Simulation summary

Crystal  Symmetry  Case  measured  Theory  Remark  Result
Hg3SiS2F6  P-3m1  -  -  r2SCAN+rVV10  -  formation enthalpy -1.99 eV per atom
Ta2NiAl3  R-3m  -  -  HSE  -  C33 387.8 GPa; C44 131.3 GPa; VRH Poisson's ratio 0.209; polycrystalline P-wave velocity 6.138 km/s; polycrystalline shear wave velocity 3.725 km/s; Debye temperature Θ_D from the average sound velocity 501.2 K
HfTiCo2Cu2Al2  P-4m2  neutral Al vacancy (8-fold site), 32-atom cell  -  HSE  -  DOS within ~0.4 eV of E_F 0.556 states/eV per atom
(0001) AlB2-type titanium diboride surface  -  terminated by 2 B, with Ti beneath  TiB2 (P6/mmm): work function 4.19 eV  r²SCAN  -  WF 6.21 eV
Na2Tl2P2Se6  C2/m  -  -  r2SCAN+rVV10  -  electron occupation of the 6s subshell per thallium atom 1.9; occupied Tl 6s band center relative to the valence band maximum -4.41 eV; electron occupation of the 6p subshell per thallium atom 1.0; electron occupation of the 3p subshell per phosphorus atom 3.0; electron occupation of the 4p subshell per selenium atom 4.5; occupied Se 4p band center relative to the valence band maximum -2.07 eV
IrSb3S6  P2_1/m  calculated at 600 K  -  r2SCAN+rVV10  -  LTC along the b-axis 2.8 W/(m K)
C18H30CdN4O6S2  P-1  -  -  r2SCAN+rVV10  -  nearest-neighbour N–H distance 1.02 angstrom; nearest-neighbour H–C distance 1.08 angstrom; minimum C–C interatomic distance 1.37 angstrom; nearest-neighbour O–S distance 1.46 angstrom; nearest-neighbour Cd–O distance 2.35 angstrom
Cs3TlCu2Br8  P-3m1  -  -  r2SCAN+rVV10  -  computed smallest direct gap 0.18 eV; computed fundamental gap including spin–orbit effects 0.09 eV
Sr3Al2Si3O12  Ia-3d  -  -  an estimate of Ce³⁺'s light (PBEsol ΔSCF and a learned potential's force constants)  -  estimated Ce³⁺ Stokes shift 0.21 eV; predicted full width at half maximum of each of the two Ce³⁺ emission sub-bands at 300 K 197 meV
RbPaSe2S  P4/mmm  -  -  r2SCAN+rVV10  -  computed smallest direct gap 1.09 eV; computed fundamental gap including spin–orbit effects 0.80 eV
(001) Y5SbTe5 surface  C2/m  Te-terminated, with YTe beneath  -  r2SCAN+rVV10  -  WF 4.81 eV
Sr2Au3InGa4  P-4m2  -  -  r²SCAN  -  magnitude of e²qQ/h at the In site 166 MHz; highest nuclear quadrupole resonance frequency of indium 27.6 MHz
Ca6HfO8  Fm-3m  hafnium self-interstitial  -  r2SCAN with HSE06 band edges  further charges may be stable  (4+/3+) CTL above the VBM 3.99 eV; (4+/3+) CTL below the CBM 1.86 eV; (+/0) CTL above the VBM 4.74 eV; (+/0) CTL below the CBM 1.10 eV
K2GeSi6O15  Cc  -  -  r²SCAN  -  electron occupation of the 3p subshell per silicon atom 0.9; occupied Si 3p band center relative to the valence band maximum -4.87 eV; electron occupation of the 2p subshell per oxygen atom 5.2; occupied O 2p band center relative to the valence band maximum -2.92 eV
La3Co2Sn3  C2/m  -  -  r²SCAN  -  Fermi-level density of states 0.49 per eV per atom
Nb2O5-doped HfO2 glass (21.2 mol% Nb2O5)  -  -  -  r2SCAN+rVV10  a learned potential made the glass; this method failed its lab check; its conductivities tend to be low  Allen–Feldman κ at 100 K 0.401 W/(m K); Allen–Feldman κ at 150 K 0.560 W/(m K); Allen–Feldman κ at 200 K 0.683 W/(m K); Allen–Feldman κ at 250 K 0.773 W/(m K); Allen–Feldman κ at 400 K 0.924 W/(m K); Allen–Feldman κ at 500 K 0.972 W/(m K)
Ba2Sr2Pt  C2/m  -  -  r2SCAN+rVV10  -  plasma frequency 1.84 eV; √⟨v_F²⟩ 3.40 ×10⁵ m/s; ρλ 52.6 ×10⁻¹⁶ Ω m²; smallest principal plasma frequency 1.75 eV; maximum plasma frequency 2.01 eV; product of resistivity and electron mean free path along the most favourable axis 44.5 ×10⁻¹⁶ Ω m²
FeCoZn  P3m1  -  -  GGA-PBEsol  -  DOS within ~0.2 eV of E_F 0.972 states/eV per atom; spin polarization P close to the Fermi level -56.58 %; maximum site-projected spin moment 2.501 μ_B
Fe3NbV2(PO4)6  R3  -  -  r2SCAN+U  -  DOS effective mass m_d* of the conduction band 4.2 m_e; effective conduction band density of states (300 K) 2.2e+20 per cm³; gap to the next-higher conduction band in the same spin channel 0.06 eV; energy of the opposite-spin conduction band minimum above the CBM 0.22 eV; hole DOS mass m_dh 20 m_e; effective density of states in the valence band at 300 K 2.3e+21 per cm³
GaO  Pnma  -  -  r2SCAN+rVV10  -  formation enthalpy -1.73 eV per atom
YNi2Pt3  P6/mmm  -  -  r²SCAN  -  ħω_p (intraband, unscreened) 4.74 eV; smallest principal Drude plasma energy ħω_p 4.44 eV; plasmonic quality factor −ε_1/ε_2 at 633 nm 0.50; solar absorptance of an opaque sample 33 %; visible light transmittance of a 10 nm film 23 %; width of the hyperbolic frequency range 0.00 eV
Ca2InN  Cmcm  -  -  r²SCAN  -  Ca-3d N(E_F) per eV per Ca atom 0.13; In-5s N(E_F) per eV per In atom 0.034; In-5p N(E_F) per eV per In atom 0.64; N-2p N(E_F) per eV per N atom 0.13
alpha-Fe2O(PO4)  -  -  -  r2SCAN+U shifted to the HSE06 gap  -  a-axis refractive index at 589 nm 2.41; refractive index along the b axis at 589 nm 2.19; real part of the refractive index for E ∥ c at 589 nm 1.97
lanthanum oxyhydride  P4/nmm  -  -  r²SCAN  -  m_h* (ab plane) 1.3 m_e; hole mass parallel to the c-axis 0.81 m_e